Calculated properties

compound, symmetry, case, functional, calculated energy band gap [eV], lab value
B6P, R-3m, -, HSE06, 3.20, "band gap = 3.3 eV (boron carbide type, 300 K, indirect, E perpendicular to c, optical absorption)"
AgMgSr, "I4/mmm, tetragonal", -, HSEsol, 0.00, -
C14H13BClF2N3O, "P-1, triclinic", -, HSE06, 2.21, -
Mg6MnO8V, "P4/mmm, tetragonal", -, HSE06, 2.82, -
PuRbSe3Zn, "Cmcm, orthorhombic", -, HSE06, 2.06, -
RbPdPaS3, Cmcm, -, HSE06, 1.59, -
Cl4I2Zn3, "P-4m2, tetragonal", -, r2SCAN+rVV10, 2.06, -
B2Ca2CoO6, "C2/m, monoclinic", -, HSE06, 4.78, -
In2NaNi2, "C2/m, monoclinic", -, PBEsol, 0.00, -
AsCuLi2O4, "Pmn21, orthorhombic", -, HSE06, 2.52, -
Ge3Pd2Sc2, "Cmcm, orthorhombic", on the lattice of Sc2Ni2Ge3, HSE06, 0.00, -
TiPd2Cu, I4/mmm, -, optB88-vdW, 0.00, -
AgBi2O6Rh, "R3, rhombohedral", -, HSE06, 0.94, -
HfFeCoIn, F-43m, -, r2SCAN, 0.00, -
bismuth telluride iodide (BiTeI), "P3m1, trigonal", on the r2SCAN+rVV10 structure, DD-RSH-CAM with spin-orbit coupling, 0.61, band gap = 0.38 eV (trigonal layered ambient-pressure phase)
HgRb2Se2, "I4/mmm, tetragonal", on the lattice of K2HgSe2, r2SCAN, 1.92, -
As4IrRh3Ti4, "P-43m, cubic", on the lattice of Hf4IrRh3As4, HSE06, 1.47, -
SrGa2Se4, I422, -, HSE06, 2.75, -
HfNiSi4, "C2/m, monoclinic", -, LDA, 0.00, -
strontium metatantalate (SrTa2O6), "P-31m, trigonal", "(11-20) surface plane, 5.3 Å film", HISS, 6.71, "bulk SrTa2O6 (Pnma): band gap = 4.4 eV (powder, diffuse-reflection absorption spectroscopy)"
BF6HRb2, "Cm, monoclinic", -, HSE06, 8.95, -
Al4Fe3Mn, "P4/mmm, tetragonal", -, PBEsol, 0.00, -
BeInAlSiN4, Pc, -, HSE06, 4.39, -
As2CaLaPd2, "P-3m1, trigonal", on the lattice of BaLaPd2As2, HSE06, 0.00, -
AcO8Rb3Ta2, "P-3m1, trigonal", -, HSE06, 5.54, -
N8O24PaRuSr16Ta6, "P1, triclinic", -, HSE06, 1.66, -
CuIrS2, "R-3m, rhombohedral", -, r2SCAN, 1.20, -
RbIBr, Cm, -, MS1, 1.56, -
As2HgLi4, "R-3m, rhombohedral", -, HSE06, 1.06, -
O6Rh3V, "R3, rhombohedral", -, r2SCAN+U, 1.12, -
FeLiO14P4V, "P1, triclinic", -, HSE06, 3.01, -
AlB2InPSb3, "Pmm2, orthorhombic", -, HSE06, 0.00, -